monoclinic Cd$_{6}$S$_{2}$SeTe$_{3}$ in Cm, No. 8, +1% (001) biaxial strain
functional: Stillinger-Weber (force field)
mean atomic volume: 30 Å3/atom

tetragonal Hf$_{3}$Pd$_{4}$Bi$_{2}$Sb$_{2}$ in I$\bar{4}$2m, No. 121, at T = 300 K
functional: DFT-r2SCAN
cubic-to-harmonic force ratio in percent at classical thermal displacements: 15
four-phonon percentage of the total scattering rate of heat-carrying phonons: 3
coherence contribution to lattice thermal conductivity in percent: 2

hexagonal Sb$_{2}$Si$_{3}$O$_{9}$ in P6$_{3}$/m, No. 176
functional: r2SCAN+D4
layer exfoliation energy: 43.1 meV/Å²

Pd5S in P-1
functional: DFT-PBEsol
bulk modulus B: 180 GPa

triclinic Bi$_{3}$TaO$_{7}$ in P$\bar{1}$, No. 2
functional: DD-RSH-CAM with spin-orbit coupling
calculated bandgap: 3.8 eV

rhombohedral Ca$_{2}$LuSbO$_{6}$ in R$\bar{3}$, No. 148
functional: DFT-HSE06
calculated direct gap E$_{g}$^dir: 5.85 eV
bandgap calculated with spin–orbit coupling (SOC): 5.58 eV
calculated direct gap E$_{g}$,dir with spin-orbit coupling included: 5.84 eV

hexagonal NbTiCN in P$\bar{6}$m2, No. 187, same cell size and shape as NbMoCN
functional: DFT-r2SCAN
average DOS within approximately ±0.2 eV of the Fermi level: 0.371 states/eV per atom

orthorhombic Al$_{2}$BP$_{3}$ in Imm2, No. 44, +2.25% (001) biaxial strain
functional: DFT-r2SCAN
mean atomic volume: 18 Å3/atom

trigonal VCrP$_{2}$ in P$\bar{3}$m1, No. 164
functional: DFT-r2SCAN
bare Drude plasma energy: 1.73 eV
first (lowest) plasmon energy: 20.89 eV
solar absorptance α$_{s}$ (opaque): 48 %
visible transmittance T$_{vis}$ at a film thickness of 10 nm: 29 %
absorptive part ε$_{2}$ of the interband dielectric function averaged from 800 to 2500 nm: 38

tetragonal RaBe$_{2}$As$_{2}$ in I4/mmm, No. 139
functional: DFT-r2SCAN
ΔE$_{hull}$: 0.0 meV/atom
E$_{coh}$: 3.68 eV atom⁻¹
mass density: 6.33 g/cm³
formation enthalpy with spin-orbit coupling: -0.715 eV atom⁻¹

cubic HfCo$_{4}$Sn in F$\bar{4}$3m, No. 216
functional: DFT-r2SCAN
size of the spin moment per hafnium atom with spin-orbit interaction included: 0.32 μ_B
size of the spin moment per cobalt atom with spin-orbit interaction included: 1.72 μ_B
net spin moment with SOC: 6.05 μB per formula unit

orthorhombic SrTaO$_{2}$N in Ama2, No. 40
functional: DFT-HSE06
calculated direct gap E$_{g}$^dir: 2.20 eV
bandgap calculated with spin–orbit coupling (SOC): 2.04 eV
calculated direct gap E$_{g}$,dir with spin-orbit coupling included: 2.09 eV
measured: SrTaO2N (alloy, I4/mcm): band gap 2.16 eV (diffuse reflectance); SrTaO2N (perovskite, I4/mcm): optical gap 2.1 eV (powder, 298 K, diffuse reflectance onset)

monoclinic Sc$_{2}$MnAlBi in P2/m, No. 10
functional: r2SCAN+rVV10
remark: the magnetic order is undecided
maximum local magnetic moment: 3.73 μ_B
magnetization: 0.35 T
absolute DOS spin polarization at E$_{F}$: 22 %
energy advantage of parallel spin alignment over the best alternative arrangement: 1 meV per magnetic atom

tetragonal ZnAl$_{2}$S$_{4}$ in I$\bar{4}$2m, No. 121
functional: DFT-r2SCAN
mean atomic volume: 21 Å3/atom
measured: ZnAl2S4 (Fd-3m): volume 17.88 Å³/atom (diffraction)

rhombohedral Pt$_{2}$AuSn$_{4}$ in R$\bar{3}$m, No. 166
functional: r2SCAN+rVV10
remark: doubtful: it includes the strain energy of another functional's geometry
E$_{form}$: -0.5 eV atom⁻¹

wurtzite-derived Mg$_{2}$PN$_{3}$, hole-type charge carriers
functional: HSE06 + spin-orbit coupling
Seebeck coefficient S at T = 600 K and doping concentration 1e+18 cm⁻³: 691 μV K⁻¹
Seebeck coefficient S at T = 600 K and doping concentration 1e+19 cm⁻³: 493 μV K⁻¹
Seebeck coefficient S at T = 600 K and doping concentration 1e+20 cm⁻³: 298 μV K⁻¹
Seebeck coefficient S at T = 600 K and doping concentration 1e+21 cm⁻³: 129 μV K⁻¹

rhombohedral CrNb$_{3}$(PO$_{4}$)$_{6}$ in R3, No. 146
functional: r2SCAN+U
vibrational free energy at 50 K: 94 meV/atom
vibrational free energy at 100 K: 93 meV/atom
vibrational free energy at 200 K: 86 meV/atom
vibrational free energy at 298 K: 73 meV/atom
vibrational free energy at 600 K: 1 meV/atom
vibrational free energy at 1000 K: -144 meV/atom

triclinic C$_{16}$H$_{12}$O$_{5}$ in P$\bar{1}$, No. 2
functional: r2SCAN+rVV10
ΔE$_{hull}$: 257 meV/atom
E$_{coh}$: 5.27 eV atom⁻¹
mass density: 1.63 g/cm³

La2Ga2Al in C2/m
functional: DFT-r2SCAN
Fermi-level DOS projected onto La 5d orbitals (per eV per La atom): 0.66
Fermi-level DOS projected onto La 4f orbitals (per eV per La atom): 0.066
Fermi-level DOS projected onto Ga 4s orbitals (per eV per Ga atom): 0.026
Fermi-level DOS projected onto Ga 4p orbitals (per eV per Ga atom): 0.28
Fermi-level DOS projected onto Al 3p orbitals (per eV per Al atom): 0.13

Y3Mg3PdCuAu in P-6
functional: DFT-r2SCAN
plasma frequency: 3.93 eV
v$_{F}$,rms: 4.08 ×10⁵ m/s
λ × ρ$_{0}$: 14.1 ×10⁻¹⁶ Ω m²
smallest principal plasma frequency: 3.31 eV
largest intraband plasma frequency: 4.94 eV
ρλ along the most favorable axis: 8.90 ×10⁻¹⁶ Ω m²

tetragonal La$_{8}$Ir$_{5}$Pd in I$\bar{4}$, No. 82
functional: DFT-r2SCAN
bulk modulus B: 68 GPa

Pb2HfTiO6 in Cm, neutral O vacancy (site 4 of 4), 30-atom cell, from the pure elements
functional: DFT-r2SCAN
defect formation enthalpy ΔH$_{f}$: 5.5 eV

C11H12O2 in P-1
functional: DFT-HSE06
calculated direct gap E$_{g}$^dir: 4.20 eV
bandgap calculated with spin–orbit coupling (SOC): 4.11 eV

trigonal Mg$_{2}$SeS in P3m1, No. 156, at T = 300 K
functional: DFT-r2SCAN
κ$_{L}$: 19 W/m-K
isotopically pure lattice thermal conductivity: 21 W/m-K
lattice thermal conductivity κ$_{L}$ for 100 nm grains: 10 W/m-K
phonon thermal diffusivity D$_{ph}$: 13 mm²/s
volumetric heat capacity at constant volume: 1.52 MJ/(m³ K)
heat-capacity-weighted mean anharmonic linewidth relative to frequency (%): 0.74

orthorhombic SrRu$_{2}$Ge$_{3}$ in Cmcm, No. 63
functional: DFT-r2SCAN
interband ε$_{2}$ at 0.5 eV: 63
interband ε$_{2}$ at 0.75 eV: 49
interband ε$_{2}$ at 1 eV: 36
interband ε$_{2}$ at 1.25 eV: 24
interband ε$_{2}$ at 1.5 eV: 17
interband ε$_{2}$ at 2 eV: 12

orthorhombic In$_{4}$GaP$_{4}$Bi in Imm2, No. 44
functional: DFT-HSE06
average DOS within approximately ±0.2 eV of the Fermi level: 0.042 states/eV per atom

Ti4In3 in P63/m, (0001) surface, 11.8 Å film
functional: DFT-HSE06
calculated bandgap: 0.0 eV

Ba2Ag5Ga3 in P-4m2
functional: DFT-r2SCAN
DOS at the Fermi level: 0.39 per eV per atom

hexagonal Y$_{2}$CSe in P6$_{3}$/mmc, No. 194
functional: DFT-HSE06
calculated direct gap E$_{g}$^dir: 1.01 eV
bandgap calculated with spin–orbit coupling (SOC): 0.43 eV

LaMgCd2 in Fm-3m
functional: DFT-r2SCAN
reflectivity (450 nm): 62 %
reflectivity (550 nm): 57 %
reflectivity (633 nm): 62 %
reflectivity (650 nm): 64 %

RuHg2KCl8 in P-1
functional: r2SCAN+rVV10 shifted to the HSE06 gap
refractive index in the long-wavelength limit: 1.95
ε$_{inf}$: 3.79
refractive index at a wavelength of 589 nm: 2.03
birefringence in the long-wavelength limit: 0.141
optical anisotropy Δn (589 nm): 0.164
direct-transition absorption onset at α = 1 × 10⁴ cm⁻¹: 2.28 eV

tetragonal Bi$_{3}$O$_{2}$S$_{3}$ in I4/mmm, No. 139, hole-type charge carriers
functional: r2SCAN + spin-orbit coupling
remark: The undoped crystal's own electrons and holes change the coefficient by 10 μV/K or more up to 10¹⁹ per cm³ at 300 K, up to 10²⁰ at 600 K and up to 10²¹ at 900 K, and the second set's often at heavier doping and lower temperature too. Those values, of which some even have their sign reversed, hang on the gap, and on giving electrons and holes the same relaxation time. r2SCAN usually makes a gap too narrow. HSE06 gives these bands a gap of 0.36 eV
Seebeck coefficient S at T = 300 K and doping concentration 1e+18 cm⁻³: -174 μV K⁻¹
Seebeck coefficient S at T = 300 K and doping concentration 1e+19 cm⁻³: -1 μV K⁻¹
Seebeck coefficient S at T = 300 K and doping concentration 1e+20 cm⁻³: 209 μV K⁻¹
Seebeck coefficient S at T = 300 K and doping concentration 1e+21 cm⁻³: 82 μV K⁻¹